DFT results

formula & symmetry & case & theory & remark & result & expt. \\
\hline
antifluorite Li2Se (111) surface & - & 10.3 Å thick film & GGA-PBE & doubtful: it includes the strain energy of another functional's geometry & surface energy 0.28 J/m² & - \\
In3MgNa8Pb4 & P-6m2, No. 187 & - & GGA-PBE & - & volume 30.3 Å³ per atom & - \\
Bi2ZnTiO6 & I4mm & - & r2SCAN+rVV10 & - & net magnetic moment 0.00 μB per atom & - \\
F6HgPt & R-3m, No. 166 & - & r²SCAN & - & net magnetic moment 0.00 μB per atom & - \\
AlBBeTi2 & Pmma, No. 51 & - & r²SCAN & - & net magnetic moment 0.00 μB per atom & - \\
Cl2Te3 & C2221, No. 20 & - & r2SCAN+D4 & - & formation energy -0.35 eV per atom & Cl2Te3 (P21/c): formation enthalpy -154.14 kJ/mol (298.15 K, e.m.f.) \\
hexagonal Li3P & - & - & HSE & - & computed band gap 1.44 eV & - \\
CdNaRbSe2 & Cccm, No. 66 & - & HSE & - & computed band gap 2.34 eV & - \\
H6Na2Pt & Fm-3m, No. 225 & - & r²SCAN & - & mean electron effective mass 0.43 electron masses & - \\
ZrSnS2Se2 & Pm & sheet, 1 layer & PET-OMat-S+D3(BJ) (machine-learned potential) & - & cleavage energy 0.36 J/m² & - \\
claudetite (As2O3) & P21/c, No. 14 & - & LDA & - & volume 15.0 Å³ per atom & volume 15.30 Å³/atom (diffraction) \\
MgTe & Cmc21, No. 36 & - & GGA-PBEsol & - & shear modulus (Hill average) 11.14 GPa; Young's modulus (Hill average) 30.33 GPa; highest zone-centre vibration of the computed cell 275.6 cm⁻¹; Poisson's ratio (Hill average) 0.361; longitudinal speed of sound in a polycrystal 3.688 km/s; transverse speed of sound in a polycrystal 1.718 km/s & - \\